DFT results

monoclinic Pb3(SeO3)2Cl2 (No. 15)
functional: r2SCAN
bulk modulus B: 31 GPa

TaAs (Pnma)
functional: SevenNet-l3i5 (machine-learned potential)
remark: doubtful: it relaxed to a cell whose proportions differ from the given one's by over 8%
volume: 17.7 Å^3/atom

ordered AgBr0.5I0.5, sheet
functional: HSE06@PBE
remark: doubtful
VBM depth below vacuum: 6.74 eV

Rb3CaPb2F9 (P-3m1)
functional: r2SCAN
electric field gradient V_zz at Ca: -0.042 ×10²¹ V/m²
EFG asymmetry (Ca): 0.00
modulus of the calcium nuclear quadrupole coupling e²Qq/h: 0.041 MHz
highest Ca NQR frequency: 0.009 MHz
electric field gradient V_zz at Pb: 0.069 ×10²¹ V/m²
EFG asymmetry (Pb): 0.00

Li2AgIn (F-43m)
functional: r2SCAN
unscreened plasma frequency: 7.56 eV
root-mean-square Fermi velocity: 11.2 ×10⁵ m/s
ρ_0λ product: 9.78 ×10⁻¹⁶ Ω m²

triclinic (C6H8ON5)(NO3) (No. 2)
functional: r2SCAN+rVV10
volume: 8.8 Å^3/atom
observed: volume 9.16 Å³/atom (150 K, diffraction)

orthorhombic Gd3Mg2Au3Al (No. 38)
functional: r2SCAN
magnetic moment: 0.00 μB per atom

tetragonal Mg2AlSi2 (No. 127)
functional: r2SCAN
imaginary dielectric function ε_2 (interband only) at 0.5 eV: 20
imaginary dielectric function ε_2 (interband only) at 0.75 eV: 11
imaginary dielectric function ε_2 (interband only) at 1 eV: 18
imaginary dielectric function ε_2 (interband only) at 1.25 eV: 17
imaginary dielectric function ε_2 (interband only) at 1.5 eV: 24
imaginary dielectric function ε_2 (interband only) at 2 eV: 36

monoclinic CsRb2LaBr6 (No. 14)
functional: r2SCAN+rVV10
calculated band gap E_g: 4.57 eV

monoclinic dicalcium uranate (No. 14)
functional: HSEsol
formation energy from the elements: -3.37 eV/atom

hexagonal BaSn3O4 (No. 190), electrons
functional: r2SCAN+SOC
peak relaxation-time-normalized power factor at 300 K with S at least 100 μV K⁻¹ in absolute value: 13 ×10¹⁰ W/(m K² s)

monoclinic ordered Hf0.5Zr0.5S1.5Se0.5 (No. 6), +2% uniaxial strain along [001]
functional: HSE06+D3
longest S–neighbour distance in the first coordination sphere: 2.578 Å
mean transverse strain ε_trans: -0.357 %

monoclinic C3H5N5O (No. 14)
functional: r2SCAN+rVV10
hydrostatic pressure coefficient of the energy gap: -79.9 meV/GPa
calculated change in band gap per unit volumetric strain: 1.50 eV
calculated derivative of the smallest direct gap with respect to ln V: 1.50 eV
inverse volume compressibility: 18.8 GPa

trigonal RbLiZnF6 (No. 149)
functional: WC
remark: doubtful: a missing or small moment may come from starting with too little spin, or none
wavenumber of the lowest-lying optical phonon at the Brillouin zone centre (negative if imaginary): 68.00 cm^-1

orthorhombic Ga2AlN3 (No. 44)
functional: r2SCAN
rms displacement of N along the a axis at 298 K: 0.061 Å
u_rms(N) along b at 298 K: 0.060 Å
u_rms of N along c at 298 K: 0.061 Å

tetragonal Ba2MgGa3Al4 (No. 115)
functional: r2SCAN
ρ × λ (worst axis): 122 ×10⁻¹⁶ Ω m²

tetragonal cupric oxide (No. 131), +0.75% biaxial strain in the (110) plane
functional: PBEsol
volume: 10.8 Å^3/atom
observed: unstrained CuO (C2/c): volume 9.85 Å³/atom (diffraction)

CuBr3 (P-1)
functional: r2SCAN+rVV10
L* (CIELAB colour): 62
color coordinate a*: 6
b* value: -4
CIELAB chroma C*: 7

rhombohedral In3Se4 (No. 166)
functional: r2SCAN+rVV10
spin polarization of the current (negative for minority spin): 0.00 %
Fermi velocity (RMS average): 8.81 10⁵ m/s
minimum directional plasma frequency: 1.21 eV
resistivity–mean free path product: 38.4 10⁻¹⁶ Ω m²
ρλ figure of merit along the optimum axis: 26.8 10⁻¹⁶ Ω m²
(ρλ)_max (worst axis): 276.9 10⁻¹⁶ Ω m²

Sc12Fe6Al (Im-3)
functional: r2SCAN
⟨V_Bader⟩(Sc): 14.6 Å³
⟨V_Bader⟩(Fe): 25.9 Å³
⟨V_Bader⟩(Al): 42.6 Å³

tetragonal Ti5FeIr4 (No. 123)
functional: r2SCAN
unscreened plasma frequency: 4.15 eV
root-mean-square Fermi velocity: 3.52 ×10⁵ m/s
ρ_0λ product: 11.3 ×10⁻¹⁶ Ω m²
minimum plasma frequency: 4.06 eV
largest principal plasma frequency: 4.19 eV
ρλ along the most favorable axis: 10.9 ×10⁻¹⁶ Ω m²

monoclinic Mn2Ti2F15 (No. 4)
functional: r2SCAN+U+rVV10
energy above the convex hull of competing phases: 26 meV per atom

hexagonal MnFeSi (No. 189)
functional: r2SCAN
unscreened plasma frequency: 3.27 eV
root-mean-square Fermi velocity: 3.06 ×10⁵ m/s
ρ_0λ product: 18.8 ×10⁻¹⁶ Ω m²
minimum plasma frequency: 2.86 eV
largest principal plasma frequency: 3.96 eV
ρλ along the most favorable axis: 11.0 ×10⁻¹⁶ Ω m²

orthorhombic MgSc2O4 (No. 64)
functional: SevenNet-l3i5 (machine-learned potential)
wavenumber of the lowest-lying optical phonon at the Brillouin zone centre (negative if imaginary): -175.2 cm^-1

monoclinic Sr3ZnIrO6 (No. 15)
functional: HSE06
maximum absolute local magnetic moment on Ir (atomic-sphere integration): 0.50 μB
observed: Sr3ZnIrO6 (rhombohedral A3BB'O6 chain structure, R-3c): ordered moment 0.87 μB (for Ir, 1.5 K, neutron powder diffraction refinement)

orthorhombic black phosphorus, at 600 K
functional: r2SCAN+rVV10
median speed of the phonons responsible for heat conduction along the easiest heat-flow direction: 3.5 km s⁻¹
median heat-carrier lifetime in the most thermally conductive direction: 9.4 ps

tetragonal Ca2Pt3ZnSi4 (No. 115)
functional: r2SCAN
resistivity ρ at 300 K: 24.0 micro-ohm cm

orthorhombic PtAuPb2 (No. 51)
functional: PET-OMAD-S (machine-learned potential)
volume: 23.0 Å^3/atom

Co2MoSi3 (P-4m2)
functional: PBEsol
remark: without LO-TO splitting
highest-frequency Γ mode without LO–TO splitting: 408 cm^-1

NaGdCu6O8 (Pm-3)
functional: r2SCAN+U
electric field gradient V_zz at Na: 0.149 ×10²¹ V/m²
EFG asymmetry (Na): 0.76
modulus of the sodium nuclear quadrupole coupling e²Qq/h: 0.376 MHz
highest Na NQR frequency: 0.205 MHz
electric field gradient V_zz at Gd: 0.89 ×10²¹ V/m²
EFG asymmetry (Gd): 0.48

monoclinic ZnNi2O3(O2) (No. 12)
functional: r2SCAN
remark: only rough, in a semimetal
intermediate-to-maximum principal plasma frequency ratio: 0.66

monoclinic CuCoTeO6 (No. 7)
functional: r2SCAN+U
magnetic moment: 0.00 μB per atom